{"formula": "monoclinic C3P3Ti2V4", "sg": "C2/c", "xc": "r2SCAN", "formation energy relative to the convex hull [meV per atom]": 0.0, "cohesion energy [eV/atom]": 6.00, "total density of states (TDOS) at EF [per eV per atom]": 0.32, "unenhanced Sommerfeld coefficient γ [mJ/(mol K²)]": 9.0, "ρ [g/cm^3]": 5.16}
{"formula": "triclinic Ag2Au5Pt2", "sg": "P-1", "xc": "r2SCAN", "formation energy relative to the convex hull [meV per atom]": 19, "cohesion energy [eV/atom]": 3.83, "total density of states (TDOS) at EF [per eV per atom]": 0.35, "unenhanced Sommerfeld coefficient γ [mJ/(mol K²)]": 7.38, "ρ [g/cm^3]": 17.42, "DFT+SOC formation energy [eV/atom]": -0.028}
{"formula": "Gd2OSeF2", "sg": "P63/m", "xc": "r2SCAN", "isochoric molar heat capacity at 50 K [J/(mol K)]": 31.2, "isochoric molar heat capacity at 100 K [J/(mol K)]": 74.4, "isochoric molar heat capacity at 200 K [J/(mol K)]": 117.0, "isochoric molar heat capacity at 298 K [J/(mol K)]": 132.6, "isochoric molar heat capacity at 600 K [J/(mol K)]": 145.2, "isochoric molar heat capacity at 1000 K [J/(mol K)]": 148.2}
{"formula": "monoclinic MnNa2ScTe4", "sg": "P2/m", "xc": "r2SCAN+rVV10", "formation energy relative to the convex hull [meV per atom]": 30, "cohesion energy [eV/atom]": 3.54, "total density of states (TDOS) at EF [per eV per atom]": 0.27, "unenhanced Sommerfeld coefficient γ [mJ/(mol K²)]": 5.04, "ρ [g/cm^3]": 4.93, "DFT+SOC formation energy [eV/atom]": -1.039}
{"formula": "tetragonal CGa2Mn2Y", "sg": "P4/mmm", "case": "-1% uniaxial strain along [100]", "xc": "PBEsol+DMFT", "electronic heat capacity coefficient [mJ/(mol K²)]": 49.818}
{"formula": "PuOs4P12", "sg": "Im-3", "xc": "r2SCAN", "formation energy relative to the convex hull [meV per atom]": 0.0, "cohesion energy [eV/atom]": 5.16, "total density of states (TDOS) at EF [per eV per atom]": 0.15, "unenhanced Sommerfeld coefficient γ [mJ/(mol K²)]": 6.1, "ρ [g/cm^3]": 8.66, "DFT+SOC formation energy [eV/atom]": -0.658}
{"formula": "tetragonal Hf2MnPd9", "sg": "P4/mmm", "xc": "r2SCAN", "formation energy relative to the convex hull [meV per atom]": 0.0, "cohesion energy [eV/atom]": 5.13, "total density of states (TDOS) at EF [per eV per atom]": 0.30, "unenhanced Sommerfeld coefficient γ [mJ/(mol K²)]": 8.4, "ρ [g/cm^3]": 12.22, "DFT+SOC formation energy [eV/atom]": -0.725}
{"formula": "monoclinic Cu3Mg2Pd4", "sg": "C2/m", "xc": "r2SCAN", "formation energy relative to the convex hull [meV per atom]": 58, "cohesion energy [eV/atom]": 3.87, "total density of states (TDOS) at EF [per eV per atom]": 0.28, "unenhanced Sommerfeld coefficient γ [mJ/(mol K²)]": 5.94, "ρ [g/cm^3]": 8.70}
{"formula": "orthorhombic europium(II) hydride (EuH2)", "sg": "Pnma", "xc": "r2SCAN", "vibrational entropy at 50 K [J/(mol K)]": 8.4, "vibrational entropy at 100 K [J/(mol K)]": 21.3, "vibrational entropy at 200 K [J/(mol K)]": 38.7, "vibrational entropy at 298 K [J/(mol K)]": 52.5, "vibrational entropy at 600 K [J/(mol K)]": 88.5, "vibrational entropy at 1000 K [J/(mol K)]": 122.1}
{"formula": "pyrite-type magnesium ditelluride (MgTe2)", "sg": "Pa-3", "case": "element: Te", "xc": "r2SCAN+rVV10, harmonic, at constant volume", "r²SCAN-calculated harmonic lattice heat capacity Cv at 298 K [J/(mol K)]": 71.7}
{"formula": "tetragonal NiPt9Ta2", "sg": "P4/mmm", "xc": "r2SCAN", "formation energy relative to the convex hull [meV per atom]": 8, "cohesion energy [eV/atom]": 6.53, "total density of states (TDOS) at EF [per eV per atom]": 0.45, "unenhanced Sommerfeld coefficient γ [mJ/(mol K²)]": 12.6, "ρ [g/cm^3]": 19.74, "DFT+SOC formation energy [eV/atom]": -0.542}
{"formula": "orthorhombic NiScZn", "sg": "Pnma", "xc": "r2SCAN", "formation energy relative to the convex hull [meV per atom]": 20, "cohesion energy [eV/atom]": 3.84, "total density of states (TDOS) at EF [per eV per atom]": 0.49, "unenhanced Sommerfeld coefficient γ [mJ/(mol K²)]": 3.48, "ρ [g/cm^3]": 6.12}
{"formula": "monoclinic Hf2N6ScTi3", "sg": "C2/m", "xc": "r2SCAN", "formation energy relative to the convex hull [meV per atom]": 35, "cohesion energy [eV/atom]": 6.92, "total density of states (TDOS) at EF [per eV per atom]": 0.36, "unenhanced Sommerfeld coefficient γ [mJ/(mol K²)]": 10.3, "ρ [g/cm^3]": 8.29, "DFT+SOC formation energy [eV/atom]": -1.959}
{"formula": "VRu3", "sg": "Pm-3m", "xc": "PBEsol+DMFT", "electronic heat capacity coefficient [mJ/(mol K²)]": 12.480}
{"formula": "YNiS3", "sg": "Pnma", "case": "-1% biaxial strain in the (001) plane", "xc": "PBEsol+DMFT", "electronic heat capacity coefficient [mJ/(mol K²)]": 6.370}
{"formula": "tetragonal Al5MoNbTi", "sg": "P4/mmm", "xc": "PBEsol+DMFT", "electronic heat capacity coefficient [mJ/(mol K²)]": 11.592}
{"formula": "La2Pt6GeB", "sg": "I4mm", "xc": "r2SCAN", "formation energy relative to the convex hull [meV per atom]": 37, "cohesion energy [eV/atom]": 6.16, "total density of states (TDOS) at EF [per eV per atom]": 0.42, "unenhanced Sommerfeld coefficient γ [mJ/(mol K²)]": 9.8, "ρ [g/cm^3]": 13.94, "DFT+SOC formation energy [eV/atom]": -0.922}
{"formula": "V5Cr4Ru", "sg": "P4/mmm", "xc": "r2SCAN", "formation energy relative to the convex hull [meV per atom]": 53, "cohesion energy [eV/atom]": 4.46, "total density of states (TDOS) at EF [per eV per atom]": 0.69, "unenhanced Sommerfeld coefficient γ [mJ/(mol K²)]": 16.3, "ρ [g/cm^3]": 7.31}
{"formula": "orthorhombic GeI3Tl", "sg": "Pnma", "xc": "r2SCAN+rVV10", "vibrational entropy at 50 K [J/(mol K)]": 79.0, "vibrational entropy at 100 K [J/(mol K)]": 151.0, "vibrational entropy at 200 K [J/(mol K)]": 233.0, "vibrational entropy at 298 K [J/(mol K)]": 282.0, "vibrational entropy at 600 K [J/(mol K)]": 368.5, "vibrational entropy at 1000 K [J/(mol K)]": 432.0}
{"formula": "tetragonal BiCa2", "sg": "I4/mmm", "xc": "r2SCAN+rVV10", "vibrational entropy at 50 K [J/(mol K)]": 19.5, "vibrational entropy at 100 K [J/(mol K)]": 51.6, "vibrational entropy at 200 K [J/(mol K)]": 96.3, "vibrational entropy at 298 K [J/(mol K)]": 124.8, "vibrational entropy at 600 K [J/(mol K)]": 176.1, "vibrational entropy at 1000 K [J/(mol K)]": 214.2}
{"formula": "tetragonal Au2SnY2", "sg": "P4_2/mnm", "xc": "r2SCAN", "formation energy relative to the convex hull [meV per atom]": 40, "cohesion energy [eV/atom]": 4.59, "total density of states (TDOS) at EF [per eV per atom]": 0.33, "unenhanced Sommerfeld coefficient γ [mJ/(mol K²)]": 3.95, "ρ [g/cm^3]": 9.82, "DFT+SOC formation energy [eV/atom]": -0.945}
{"formula": "monoclinic C3Cr2Nb2", "sg": "C2/m", "xc": "r2SCAN", "formation energy relative to the convex hull [meV per atom]": 0.0, "cohesion energy [eV/atom]": 6.47, "total density of states (TDOS) at EF [per eV per atom]": 0.30, "unenhanced Sommerfeld coefficient γ [mJ/(mol K²)]": 5.04, "ρ [g/cm^3]": 6.95}
{"formula": "monoclinic Mo4Nb4W3", "sg": "C2/m", "xc": "r2SCAN", "formation energy relative to the convex hull [meV per atom]": 41, "cohesion energy [eV/atom]": 6.63, "total density of states (TDOS) at EF [per eV per atom]": 0.46, "unenhanced Sommerfeld coefficient γ [mJ/(mol K²)]": 11.9, "ρ [g/cm^3]": 12, "DFT+SOC formation energy [eV/atom]": -0.067}
{"formula": "rhombohedral Sn4Ti6Zr", "sg": "R-3m", "xc": "r2SCAN", "formation energy relative to the convex hull [meV per atom]": 0.0, "cohesion energy [eV/atom]": 4.70, "total density of states (TDOS) at EF [per eV per atom]": 0.58, "unenhanced Sommerfeld coefficient γ [mJ/(mol K²)]": 15.2, "ρ [g/cm^3]": 6.61, "DFT+SOC formation energy [eV/atom]": -0.447}
{"formula": "SiO2", "sg": "I-42d", "xc": "r2SCAN", "average atomic volume at 300 K [Å³ per atom]": 15.16, "ρ(300 K) [g/cm^3]": 2.19, "static bulk modulus [GPa]": 23, "B(0 K) [GPa]": 23, "B(300 K) [GPa]": 23, "isobaric heat capacity at 300 K [J/(mol K)]": 44.4, "experiment": "SiO2 (P3221): volume = 12.54 Å³/atom (diffraction); SiO2 (amorphous, fused quartz): bulk modulus = 36.5 GPa; SiO2 (hexagonal quartz-like): density = 2.65 g/cm³; SiO2 (tridymite): heat capacity = 44.4 J/(mol K) (298 K)"}
{"formula": "tetragonal AgHfTi", "sg": "P4/mmm", "xc": "PBEsol+DMFT", "electronic heat capacity coefficient [mJ/(mol K²)]": 3.549}
{"formula": "1T-titanium ditelluride (TiTe2)", "sg": "P-3m1", "case": "+4.5% shear strain between [1-100] and [11-20]", "xc": "PBEsol+DMFT", "electronic heat capacity coefficient [mJ/(mol K²)]": 3.792}
{"formula": "D019 Fe3Sn", "case": "+1% uniaxial strain along [1-100], other dimensions held", "xc": "PBEsol+DMFT", "electronic heat capacity coefficient [mJ/(mol K²)]": 195.76}
{"formula": "monoclinic BiO3Y", "sg": "C2/c", "xc": "r2SCAN", "isochoric molar heat capacity at 50 K [J/(mol K)]": 25.5, "isochoric molar heat capacity at 100 K [J/(mol K)]": 52.0, "isochoric molar heat capacity at 200 K [J/(mol K)]": 87.0, "isochoric molar heat capacity at 298 K [J/(mol K)]": 103.5, "isochoric molar heat capacity at 600 K [J/(mol K)]": 118.5, "isochoric molar heat capacity at 1000 K [J/(mol K)]": 122.5}
{"formula": "GeS2", "sg": "P63mc", "case": "element: Ge", "xc": "r2SCAN+rVV10, harmonic, at constant volume", "r²SCAN-calculated harmonic lattice heat capacity Cv at 298 K [J/(mol K)]": 66.6, "experiment": "GeS2 (phase not stated): heat capacity = 15.702 cal/(mol K) (298 K)"}
{"formula": "hexagonal MoS2Te2Zr", "sg": "P-6m2", "case": "on the lattice of TiMoS2Te2", "xc": "PBEsol+DMFT", "electronic heat capacity coefficient [mJ/(mol K²)]": 13.188}
{"formula": "orthorhombic AlMn2Sc2", "sg": "Immm", "xc": "PBEsol+DMFT", "electronic heat capacity coefficient [mJ/(mol K²)]": 19.955}